Task: estimate the an estimate of Ce³⁺'s light (PBEsol ΔSCF and a learned potential's force constants, scaled to measurement) result for La2YB3O9 (C2/c).
Answer: estimated photon energy of 5d → 4f emission from trivalent cerium 3.36 eV

Task: estimate the an estimate of Ce³⁺'s light (PBEsol ΔSCF and a learned potential's force constants, scaled to measurement) result for Rb2Sr3Cl8 (C2/m).
Answer: estimated photon energy of 5d → 4f emission from trivalent cerium 3.42 eV

Q: What does an estimate of Ce³⁺'s light (r²SCAN+U ΔSCF and a learned potential's force constants, scaled to measurement) give for scheelite-type BaWO4 (I41/a)?
A: The estimated photon energy of 5d → 4f emission from trivalent cerium is 3.66 eV.

Task: estimate the an estimate of Ce³⁺'s light (r²SCAN+U ΔSCF and a learned potential's force constants, scaled to measurement) result for Cs2RbYH6 (Fm-3m).
Answer: estimated photon energy of 5d → 4f emission from trivalent cerium 1.86 eV

Task: estimate the an estimate of Ce³⁺'s light (r²SCAN+U ΔSCF and a learned potential's force constants, scaled to measurement) result for pseudowollastonite-type SrGeO3 (C2/c).
Answer: estimated photon energy of 5d → 4f emission from trivalent cerium 3.30 eV